First-principles data

DFT (PBE) gives ordered Ga$_{0.5}$Al$_{0.5}$N [R3m, No. 160] ((0001) biaxial strain, ε = -1.6%) a calculated bandgap of 2.91 eV.
PET-MAD-S 1.6 (machine-learned potential) gives the (010) surface plane of Ta$_3$CN$_2$ [Amm2, No. 38] (d$_{slab}$ = 13.7 Å) a specific surface energy of 3.07 J/m².
GW (G0W0@PBE) predicts that barium carbonate [R3m, No. 160] (ε = +4.5% along [0001], all other strain components zero) has a calculated lowest direct band-gap energy E$_{dir}$ of 6.876 eV.
r2SCAN+U gives NaMnIO$_6$ [P312, No. 149] (remark: the magnetic order is undecided) a highest magnetic moment on any atom of 2.62 μB, a μ_0M_s of 0.31 T and an E(lowest non-FM order) − E(FM) of 0.0 meV per magnetic atom.
r2SCAN+rVV10 gives ordered HfBr$_{1.5}$Cl$_{1.5}$ [Pmmn, No. 59] a density of 5.19 g/cm³, a signed distance to the hull of all other phases (positive above) of 29 meV per atom and an energy of cohesion of 4.47 eV per atom.
PBE+D3(BJ) gives Cs$_2$HgSe [Fm$\bar{3}$m, No. 225] a Poisson's ratio from the Hill-averaged bulk and shear moduli of 0.274, a polycrystalline longitudinal elastic wave velocity v$_l$ of 2.100 km/s, a polycrystalline transverse sound velocity of 1.172 km/s and an elastic Debye temperature θ$_D$ of 114.5 K.
HSE06 hybrid DFT predicts that rock-salt sodium chloride (biaxially strained by +1.5% in the (001) plane, cell otherwise fixed) has a calculated lowest direct band-gap energy E$_{dir}$ of 6.479 eV. When unstrained NaCl (Fm-3m) is measured, the band gap is 9.0 eV (approximate value).
DFT (PBE) predicts that beryllium carbonate [Pma2, No. 28] has a density of 2.17 g/cm³, a signed distance to the hull of all other phases (positive above) of -24 meV per atom and an energy of cohesion of 6.12 eV per atom.
r2SCAN meta-GGA gives LiNbO2 [P63/mmc] (at 4 GPa) a calculated lowest direct band-gap energy E$_{dir}$ of 1.837 eV.
HSE06 hybrid DFT gives rubidium tetrachloropalladate [P4/mmm, No. 123] a calculated min. direct gap of 3.24 eV.
r2SCAN+rVV10 gives K$_2$HgI$_4$ [P2$_1$, No. 4] a formation energy from the elements of -1.11 eV per atom. In the lab, K2HgI4 (phase not stated) shows a formation enthalpy of -775 kJ/mol.
DFT (PBE) gives a two-dimensional crystal of WSSe (two monolayers stacked with a 180° twist, sulfur above tungsten) (remark: doubtful) a CBM depth below vacuum of 3.24 eV.
DFT (PBEsol) gives a neutral native Cl interstitial (Cl$_{i}$) in ordered CsCl$_{0.5}$I$_{0.5}$ [R$\bar{3}$m, No. 166] (calculated in a cell of 28 atoms) a net spin magnetic moment per cell of 1 μB and a largest on-site spin moment of 0.135 μB.
r2SCAN+rVV10, for the best-conducting or the mean polarisation gives Li$_2$Mg$_4$Hf$_9$N$_{14}$ [P$\bar{3}$m1, No. 164] (remark: above a zero of ε1 at 0.44 eV that is too damped to count) a lowest plasmon energy (best-conducting or mean polarization) of 2.47 eV.
DFT-LDA gives a two-dimensional crystal of NiBNBi [P4/nmm, No. 129] (1L) a cleaving energy of 0.51 J/m².
r2SCAN meta-GGA predicts that CsPb3O6 [Cm] has a density of 6.36 g/cm³, a signed distance to the hull of all other phases (positive above) of 29 meV per atom, an energy of cohesion of 3.71 eV per atom and a total DOS at the Fermi energy of 0.12 per eV per atom.
r2SCAN meta-GGA predicts that MgBi [P-3m1] has a density of 6.17 g/cm³, an energy of cohesion of 2.18 eV per atom and a total DOS at the Fermi energy of 0.18 per eV per atom.
DFT-LDA gives a sheet of InGaS2 [P63mc] (1 layer) a cleaving energy of 0.18 J/m².
r2SCAN meta-GGA gives SrMnZnAs$_2$ [P3m1, No. 156] a formation energy from the elements of -0.86 eV per atom.
r2SCAN meta-GGA predicts that KCrF3 [I4/mcm] has a density of 3.37 g/cm³ and an energy of cohesion of 4.27 eV per atom.
r2SCAN+rVV10 predicts that ZnThN2 [Cmc21] has a density of 8.23 g/cm³, a signed distance to the hull of all other phases (positive above) of 15 meV per atom and an energy of cohesion of 5.55 eV per atom.
DFT (PBE) predicts that calcium metaborate [I$\bar{4}$, No. 82] has a density of 3.08 g/cm³, a signed distance to the hull of all other phases (positive above) of 94 meV per atom and an energy of cohesion of 6.47 eV per atom. Experiment gives CaB2O4 (calciborite, Pccn) a density of 2.89 g/cm³ (calculated from X-ray cell).
DFT (PBEsol) predicts that rutile-type silica (at 5 GPa) has a calculated lowest direct band-gap energy E$_{dir}$ of 5.578 eV. As measured, SiO2 (P42/mnm) at ambient pressure has an optical gap of 8.75 eV (single crystal, 290 K, optical absorption threshold).
PBE+D3(BJ) predicts that a neutral Sb vacancy defect (VSb) (5-fold site) in BiSbS$_3$ [Cm, No. 8] (calculated in a cell of 30 atoms) has an average outward breathing displacement of the defect's nearest neighbours of 0.106 Å and a maximum host-atom displacement of 0.736 Å.
DFT (PBE) predicts that Li$_2$CuSi [P6$_3$/mmc, No. 194] has a formation energy from the elements of -0.23 eV per atom.
r2SCAN+rVV10 predicts that Ca$_2$Mn$_4$As$_3$P [P4mm, No. 99] has a density of 4.72 g/cm³, a signed distance to the hull of all other phases (positive above) of 74 meV per atom and an energy of cohesion of 3.96 eV per atom.
r2SCAN meta-GGA gives SrMgTiO$_4$ [Aem2, No. 39] a density of 4.40 g/cm³, a signed distance to the hull of all other phases (positive above) of 69 meV per atom and an energy of cohesion of 6.04 eV per atom.
r2SCAN meta-GGA gives Cs$_2$Te·3H$_2$O [P3m1, No. 156] a density of 3.23 g/cm³ and an energy of cohesion of 3.28 eV per atom.
r2SCAN+U gives K$_2$NiAlF$_6$ [I4/mmm, No. 139] (remark: the magnetic order is undecided) a magnetic moment per atom of 0.10 μB/atom.
PET-OMat gives YZrSb [I4/mmm, No. 139] an isochore slope dP/dT at 300 K computed with a machine-learned force field of 2.59 MPa/K.
r2SCAN+U gives ScCrF$_6$ [Imma, No. 74] a density of 2.40 g/cm³ and a signed distance to the hull of all other phases (positive above) of 21 meV per atom.
r2SCAN meta-GGA predicts that vacancy-ordered double perovskite Rb2SnBr6 [Fm-3m] has a density of 4.10 g/cm³, a signed distance to the hull of all other phases (positive above) of -82 meV per atom and an energy of cohesion of 2.81 eV per atom.